crystal & space group & case & method & remark & ω_max(Γ) [cm⁻¹] & experimental value \\
\hline
zircon-type LuVO4 & I41/amd & +2.4% biaxial strain in the (001) plane, other dimensions held & PBEsol & without LO-TO splitting & 870 & unstrained LuVO4 (I41/amd): highest zone-centre phonon = 899 cm⁻¹ (Raman) \\
Cl4Cu2Zn & I-42m, tetragonal & - & HISS+SOC & without LO-TO splitting & 290 & - \\
K2RhF6 (potassium hexafluororhodate(IV)) & P-3m1, trigonal & - & r2SCAN & without LO-TO splitting & 586 & - \\
O6Pd2RaSr & P3m1, trigonal & - & PBEsol & without LO-TO splitting & 612 & - \\
BaGe3Pd & I4mm, tetragonal & - & PBEsol & without LO-TO splitting & 205 & - \\
HfPbS3 & Pnma, orthorhombic & - & r2SCAN & without LO-TO splitting & 333 & - \\
Co3Pt2Al3 & R-3m & - & EAM (force field) & without LO-TO splitting & 313 & - \\
CaO8P2Ti & C2/m, monoclinic & - & r2SCAN & without LO-TO splitting & 1209 & - \\
Cl3Si & R-3, rhombohedral & under an applied pressure of 8 GPa & r2SCAN+D3(BJ) & without LO-TO splitting & 668 & - \\
Mg2YCu2 & I4/mmm & - & SevenNet-0 (machine-learned potential) & without LO-TO splitting & 279 & - \\
Si13C & Imm2 & - & MACE-MPA-0 (machine-learned potential) & without LO-TO splitting & 519 & - \\
inverse spinel dicobalt titanate & Imma, orthorhombic & - & r2SCAN+U & without LO-TO splitting & 680 & Co2TiO4 (alloy, Fd-3m): highest zone-centre phonon = 701.8 cm⁻¹ (Raman) \\